Calculated properties

Compound & Symmetry & System & Functional & Remark & Result & experiment \\
\hline
Zn$_3$Ta$_2$O$_8$ & C2/c & - & G0W0@r2SCAN (with r2SCAN's spin-orbit coupling added) & - & theoretical least direct gap by G0W0 with spin-orbit coupling 5.90 eV; theoretical excess of the least direct gap over the band gap by G0W0 with spin-orbit coupling 0.03 eV & - \\
Y-for-Ni substitution at the NiSi/Si interface, NiSi(001) ∥ Si(001) & - & 2D concentration of 0.56×10¹⁴ atoms per cm² & DFT-r2SCAN & another sort of site lies lower; the contact is strongly strained; an idealized interface; this method failed its lab check & segregation energy (from the interior of NiSi) -3.17 eV & - \\
Cr (110) on a Ti-terminated 211 MAX-type Ti$_2$SC (0001) substrate & - & - & r2SCAN+rVV10 & - & work of separation 4.55 J/m²; work of adhesion (at most twice the metal's surface energy) 4.55 J/m²; contact angle 63 degrees; spacing 2.42 Å & - \\
cesium europium tribromide & Pnma & - & r2SCAN+rVV10 & - & theoretical least direct gap 1.34 eV & optical gap 2.9 eV (powder, diffuse reflectance) \\
Y4Ga2Ge5 & P2/m & - & DFT-r2SCAN & - & field gradient Vzz (Ga) 3.12 ×10²¹ V/m²; field gradient's asymmetry (Ga) 0.65; quadrupole coupling size (Ga) 12.9 MHz; highest NQR line (Ga) 6.88 MHz & - \\
Rb$_3$Mo$_2$Br$_9$ & P6$_3$/mmc & - & r2SCAN+U+rVV10 & - & distance to the next valence band of its spin 0.00 eV & - \\
Rb$_2$(OH)Br & P2$_1$/m & Br monovacancy & r2SCAN+rVV10 with HSE06 band edges & - & transition level above valence band (+1/0) 3.75 eV; transition level below conduction band (+1/0) 1.30 eV & - \\
Ta$_4$N$_3$ & I4/mmm & +2.4% strain along the [001] axis, no transverse cell relaxation & DFT-HSE06 & - & theoretical band gap 0.00 eV & - \\